Simulation summary

compound & space group & system & functional & V/N [Å³/atom] & measured \\
\hline
BaCaCdSb2 & Cmc21 & - & DFT (r2SCAN) & 33 & - \\
Nb5 Pt1 & Cmmm & - & DFT (r2SCAN) & 17 & - \\
Tl2Re3S6 & C2/c & - & r2SCAN+rVV10 & 22 & - \\
Al1 B2 Ga1 N4 & R3m & +1% biaxial strain in the (0001) plane & DFT (r2SCAN) & 9 & - \\
Ca1 Ga1 Zn1 & Pnma & - & DFT (r2SCAN) & 21 & - \\
Br1 Hf1 S1 & Pmmn & - & r2SCAN+rVV10 & 24 & - \\
Yb2PI & R-3m & - & r2SCAN+rVV10 & 27 & - \\
Cr1 Nb1 Pt5 & Amm2 & - & DFT (r2SCAN) & 15 & - \\
Cs2AgAuCl6 & I4/mmm & - & SevenNet-l3i5+D3(BJ) (machine-learned potential) & 30 & volume = 29.98 Å³/atom (diffraction) \\
Ba1 Cs2 Sn2 Te4 & C2/m & - & MS1 & 44 & - \\
Al1 Ga2 N3 & Imm2 & - & hybrid DFT (HSE06) & 11 & - \\
YV2Al4 & I4/mmm & - & DFT (r2SCAN) & 17 & - \\
C3 Ge1 Si2 Sn1 Ta1 & Cm & - & DFT-PBEsol & 15 & - \\
Sn1 Te2 Zn1 & R-3m & - & DFT-PBEsol & 27 & - \\
Sc2Se3 & Immm & - & DFT (r2SCAN) & 33 & - \\
Mg1 O4 Ru1 & P2/c & - & DFT (r2SCAN) & 11 & - \\